{"compound": "iridium monosilicide(210)", "space_group": "P213, cubic", "method": "r2SCAN meta-GGA", "workfunction [eV]": 4.98, "measured": "IrSi (Pnma): work function 5.08 eV (photoemission in UHV)"}
{"compound": "Ba5In2Bi", "space_group": "I4/mcm", "system": "(001) surface, ending in Bi over 2 Ba", "method": "r2SCAN meta-GGA", "workfunction [eV]": 3.71}
{"compound": "Ca3ScAl8(10-11)", "space_group": "R3m, rhombohedral", "system": "top layer Ca, then 3 Al, Ca, Al and Sc", "method": "r2SCAN meta-GGA", "workfunction [eV]": 3.20}
{"compound": "CaGa2H2(01-13)", "space_group": "P-3m1, trigonal", "method": "r2SCAN meta-GGA", "workfunction [eV]": 3.73}
{"compound": "YbAuIn2(001)", "space_group": "Cmcm, orthorhombic", "system": "3.8 Å slab", "method": "MS-PBEl", "workfunction [eV]": 3.77}
{"compound": "Sc2AlH2(112)", "space_group": "I4/mmm, tetragonal", "method": "r2SCAN meta-GGA", "workfunction [eV]": 3.02}
{"compound": "VIrGe(100)", "space_group": "F-43m, cubic", "system": "top layer Ir, then VGe", "method": "r2SCAN meta-GGA", "workfunction [eV]": 4.44}
{"compound": "NpOs2Si2(100)", "space_group": "I4/mmm, tetragonal", "system": "4.1 Å slab", "method": "r2SCAN meta-GGA", "remark": "doubtful", "workfunction [eV]": 4.48}
{"compound": "SnGeTe3", "system": "indium-on-germanium substitution (In_Ge) in a sheet, 1 out of 6", "method": "r2SCAN meta-GGA", "workfunction [eV]": 4.99}
{"compound": "TbNiSiH2(10-12)", "space_group": "P63/mmc, hexagonal", "system": "nonmagnetic calculation", "method": "r2SCAN meta-GGA", "workfunction [eV]": 3.99}
{"compound": "Ti5Fe2Ru8Sn2Si3(22-3)", "space_group": "C2/m, monoclinic", "system": "nonmagnetic calculation", "method": "r²SCAN+rVV10", "workfunction [eV]": 4.46}
{"compound": "Laves phase Mg2Cu3Si(11-22)", "method": "r2SCAN meta-GGA", "workfunction [eV]": 4.21}
{"compound": "Cu8Sb", "system": "(110)-oriented slab, roughly 11 angstroms thick", "method": "HISS", "workfunction [eV]": 4.40}
{"compound": "tetragonal Mn3Ge(101)", "system": "top layer Mn, then Ge", "method": "r2SCAN meta-GGA", "workfunction [eV]": 3.26}
{"compound": "Rh2ZrGa(213)", "space_group": "I4/mmm, tetragonal", "method": "r2SCAN meta-GGA", "workfunction [eV]": 4.21}
{"compound": "La2Pd3AuSn4(001)", "space_group": "P-4m2, tetragonal", "system": "top layer La, then Sn", "method": "r2SCAN meta-GGA", "workfunction [eV]": 2.25}
{"compound": "cubic Laves phase YCo2(100)", "system": "top layer half a layer of Co, then Y", "method": "r2SCAN meta-GGA", "workfunction [eV]": 3.17}
{"compound": "MgZr2C(0001)", "space_group": "P63/mmc, hexagonal", "system": "top layer Mg, then Zr", "method": "r2SCAN meta-GGA", "workfunction [eV]": 3.89}
{"compound": "B2 TaW(111)", "system": "top layer W, then Ta", "method": "r2SCAN meta-GGA", "workfunction [eV]": 4.06}
{"compound": "TiTaGe2Sb2(001)", "space_group": "P4mm, tetragonal", "system": "top layer Sb, then Ta", "method": "r2SCAN meta-GGA", "workfunction [eV]": 4.99}
{"compound": "EuNiSi2", "space_group": "Cmcm", "system": "(010) surface, ending in Ni over 2 Si", "method": "r2SCAN meta-GGA", "workfunction [eV]": 4.67}
{"compound": "Ti3GeN2(10-12)", "space_group": "P63/mmc, hexagonal", "method": "DFT (PBEsol)", "workfunction [eV]": 3.53}
{"compound": "Ti6Al2O", "space_group": "P-3m1", "system": "(0001) surface, 18.5 Å film", "method": "GAM", "workfunction [eV]": 4.40}
{"compound": "NdPd2Si2(101)", "space_group": "I4/mmm, tetragonal", "system": "top layer Pd, then Si", "method": "r2SCAN meta-GGA", "workfunction [eV]": 4.88}
{"compound": "LaRuGe3", "space_group": "I4mm", "system": "(101) surface, ending in La over Ge", "method": "r2SCAN meta-GGA", "workfunction [eV]": 2.50}
{"compound": "Sr2Pt3In4(21-30)", "space_group": "P-62m, hexagonal", "system": "top layer Sr2Pt, then Pt", "method": "r2SCAN meta-GGA", "workfunction [eV]": 3.24}
{"compound": "RhPd3Si8(100)", "space_group": "Pm-3m, cubic", "method": "r2SCAN meta-GGA", "workfunction [eV]": 4.43}
{"compound": "SrRu3O9(010)", "space_group": "P21/m, monoclinic", "system": "top layer 3 O, then 3 Ru", "method": "r2SCAN meta-GGA", "workfunction [eV]": 5.57}
{"compound": "C15 CaAl2(110)", "system": "top layer Al, then CaAl", "method": "r2SCAN meta-GGA", "workfunction [eV]": 4.27}
{"compound": "dicobalt boride(111)", "space_group": "I4/mcm, tetragonal", "method": "r2SCAN meta-GGA", "workfunction [eV]": 4.70}
{"compound": "MgLaCu2Ga2(10-10)", "space_group": "P-3m1, trigonal", "system": "11.0 Å slab", "method": "BLYP", "workfunction [eV]": 3.62}
{"compound": "Co2PtTe6(10-10)", "space_group": "P-31m, trigonal", "system": "11.6 Å slab", "method": "HISS", "workfunction [eV]": 5.13}